r2SCAN run on orthorhombic Lu2NiSn6 [Cmmm] finished: shear modulus μ = 43 GPa, modulus of elasticity = 107 GPa
r2SCAN run on cubic LiBe5 [F-43m] finished: shear modulus μ = 99 GPa, modulus of elasticity = 220 GPa
PBE run on hexagonal V4WN5 [P-6m2] finished: shear modulus μ = 255.3 GPa, modulus of elasticity = 611 GPa
r2SCAN run on trigonal Ir2CuBe3 [P-3m1], spin polarization neglected finished: shear modulus μ = 115 GPa, modulus of elasticity = 296 GPa
r2SCAN run on tetragonal SrOs2Ge2 [I4/mmm] finished: shear modulus μ = 60 GPa, modulus of elasticity = 151 GPa
r2SCAN run on orthorhombic Lu3Mg2ZnGa3 [Amm2] finished: shear modulus μ = 60.8 GPa, modulus of elasticity = 143 GPa
r2SCAN run on cubic GdB6 [Pm-3m] finished: shear modulus μ = 102 GPa, modulus of elasticity = 258 GPa [lab value: Young's modulus = 209 GPa (polycrystal, 96.7% dense)]
PBE run on LiMgAuSn [F-43m] finished: shear modulus μ = 14 GPa, modulus of elasticity = 40 GPa
r2SCAN run on K4Ta3O8(OH)2 [Amm2] finished: shear modulus μ = 77 GPa, modulus of elasticity = 191 GPa
PBE run on orthorhombic NaNbB4 [Cmmm] finished: shear modulus μ = 90 GPa, modulus of elasticity = 228 GPa
r2SCAN run on tetragonal SrNi2As2 [I4/mmm] finished: shear modulus μ = 33 GPa, modulus of elasticity = 84 GPa
r2SCAN+rVV10 run on monoclinic NaLi(N3)2 [C2/m] finished: shear modulus μ = 13 GPa, modulus of elasticity = 34.8 GPa